Simulation summary

Cs3Ir2O6 [R-3] / r2SCAN meta-GGA / energy above the convex hull: 0.0 meV/atom / cohesive energy: 4.29 eV per atom / crystallographic density Dx: 6.69 g/cm^3 / E_form (SOC): -1.267 eV per atom
magnesium aluminium oxide spinel / r2SCAN+rVV10 / elastic stiffness c33: 285 GPa / elastic stiffness c44: 154 GPa / elastic stiffness c66: 154 GPa [experimental value: C44 = 155 GPa (single crystal, 295 K, Brillouin scattering)]
alpha-dinickel orthosilicate / r2SCAN+U / net magnetic moment μ: 0.00 Bohr magnetons per atom
bilayer with WS2 on top of MgPSe3 / HSE06 with r2SCAN's spin-orbit shift / computed bandgap of MgPSe3: 3.039 eV / computed bandgap of WS2: 2.044 eV
Cu2Pd5Sr2Sb [No. 127] / r2SCAN meta-GGA / ħω_p: 2.74 eV / root-mean-square Fermi velocity: 5.36 ×10⁵ m/s / ρ0 × λ: 36.7 ×10⁻¹⁶ Ω m² / smallest principal plasma frequency: 2.36 eV / plasma frequency along the direction where it is highest: 3.38 eV / figure of merit ρλ along the optimal transport axis: 26.7 ×10⁻¹⁶ Ω m²
bcc Ra(110) on a tetragonal GeO2(100) substrate / r2SCAN+rVV10 (remark: this method failed a lab check: work of separation) / W_sep: 2.24 J/m2
PdSe (palladium monoselenide) [No. 186] / RPA@r2SCAN / E_form: -0.02 eV per atom
PdY6Se3S2 [No. 12] / r2SCAN meta-GGA / elastic constant C44: 70.3 GPa / elastic constant C55: 37.3 GPa / elastic constant C66: 34.4 GPa / elastic constant C15: 15.8 GPa / elastic constant C25: -9.9 GPa / elastic constant C35: -7.3 GPa
In3Al2P4Sb [Imm2], on the lattice of In3Al2As4Sb / PET-OMat-S (machine-learned potential) (remark: without LO-TO splitting) / highest phonon wavenumber at q = 0 (without LO–TO splitting): 357 1/cm
Zr2Sn [Pnma] / OFR2 / E_form: -0.53 eV per atom
EuBa3Br8 [No. 139] / r2SCAN+rVV10 / energy above the convex hull: 31 meV/atom / cohesive energy: 4.21 eV per atom / crystallographic density Dx: 4.60 g/cm^3
orthorhombic CoLa2O4 [No. 64] / r2SCAN+U / net magnetic moment μ: 0.00 Bohr magnetons per atom
SnPd4Ca2Ge3 [No. 115] / r2SCAN meta-GGA / L* (CIELAB colour): 85 / a*: -3 / CIELAB b*: 17 / C* (CIELAB color): 18
Hf3Zr3Sn2 [Pmmm] / r2SCAN meta-GGA / Sn 5p orbital occupancy per atom: 3.1 / centroid of the occupied Sn 5p PDOS (EF = 0): -3.21 eV
CaIrO3 [P6322], +1% biaxial strain in the (0001) plane / HISS / computed band-gap energy: 0.00 eV [experimental value: unstrained CaIrO3 (post-perovskite, Cmcm): band gap = 0.34 eV (resistivity)]
KNpSnBr6 [P-31c] / r2SCAN+U / Vzz(Br): -11.5 ×10²¹ V/m² / quadrupole asymmetry parameter for bromine: 0.71 / magnitude of CQ(Br): 85.5 MHz / highest-frequency Br NQR line: 46.2 MHz